compound & space group & measured & theory & result \\
\hline
CrBAsO & Pmc21 & - & r2SCAN meta-GGA & energy above hull 591 meV/atom; cohesive energy 4.54 eV/atom; states at Fermi level 0.13 per eV per atom; unenhanced Sommerfeld coefficient 1.24 mJ/(mol K²); density 5.29 g/cm³ \\
Cr$_2$Pd$_9$In & P4/mmm, tetragonal & - & r2SCAN meta-GGA & energy above hull 10 meV/atom; cohesive energy 4.12 eV/atom; states at Fermi level 1.04 per eV per atom; unenhanced Sommerfeld coefficient 29.4 mJ/(mol K²); density 10.75 g/cm³ \\
YBiV2O8 & I-4m2 & - & r2SCAN meta-GGA & vibrational entropy (50 K) 20 J/(mol K); vibrational entropy (100 K) 72 J/(mol K); vibrational entropy (200 K) 176 J/(mol K); vibrational entropy (298 K) 259 J/(mol K); vibrational entropy (600 K) 436 J/(mol K); vibrational entropy (1000 K) 581 J/(mol K) \\
La$_4$N$_2$S$_3$ & C2/c, monoclinic & - & r2SCAN meta-GGA & isochoric heat capacity (50 K) 60.3 J/(mol K); isochoric heat capacity (100 K) 126.0 J/(mol K); isochoric heat capacity (200 K) 181.8 J/(mol K); isochoric heat capacity (298 K) 201.6 J/(mol K); isochoric heat capacity (600 K) 217.8 J/(mol K); isochoric heat capacity (1000 K) 222.3 J/(mol K) \\
HfPt$_7$Si$_2$ & I4/mmm, tetragonal & - & r2SCAN meta-GGA & energy above hull 5 meV/atom; cohesive energy 6.50 eV/atom; states at Fermi level 0.22 per eV per atom; unenhanced Sommerfeld coefficient 5.1 mJ/(mol K²); density 16.94 g/cm³; formation energy with spin-orbit coupling -0.911 eV/atom \\
BaAu$_4$In$_2$ & I4/mmm, tetragonal & - & r2SCAN meta-GGA & energy above hull 51 meV/atom; cohesive energy 3.42 eV/atom; states at Fermi level 0.31 per eV per atom; unenhanced Sommerfeld coefficient 5.18 mJ/(mol K²); density 12.18 g/cm³; formation energy with spin-orbit coupling -0.484 eV/atom \\
La4Pb3 & I-43d & formation enthalpy = -489.1 kJ/mol (300 K, direct isoperibol calorimetry) & r2SCAN meta-GGA & energy above hull 0.0 meV/atom; cohesive energy 4.30 eV/atom; states at Fermi level 0.05 per eV per atom; unenhanced Sommerfeld coefficient 0.84 mJ/(mol K²); density 7.98 g/cm³; formation energy with spin-orbit coupling -0.879 eV/atom \\
ZrRu$_6$P$_4$ & P-6m2, hexagonal & - & r2SCAN meta-GGA & energy above hull 12 meV/atom; cohesive energy 5.96 eV/atom; states at Fermi level 0.36 per eV per atom; unenhanced Sommerfeld coefficient 9.3 mJ/(mol K²); density 9.08 g/cm³ \\
NiFeS$_4$ & P2$_1$/c, monoclinic & - & r2SCAN+DMFT at 600 K with a fixed double counting & magnetic ions' share of the states at the poorer edge of the gap by DMFT, taken as 0 if there is no gap or a wide band sets it 0.00 %; electronic heat capacity coefficient by DMFT 21.18 mJ/(mol K²) \\
Co$_2$Pd$_2$Ni$_3$ & Cm, monoclinic & - & PBEsol+DMFT & electronic heat capacity coefficient γ 238.56 mJ/(mol K²) \\
VRuCuAu & Pmmm, orthorhombic & - & PBEsol+DMFT & electronic heat capacity coefficient γ 17.868 mJ/(mol K²) \\
CoAg$_2$Al$_2$ & R3m, rhombohedral & - & PBEsol+DMFT & electronic heat capacity coefficient γ 15.570 mJ/(mol K²) \\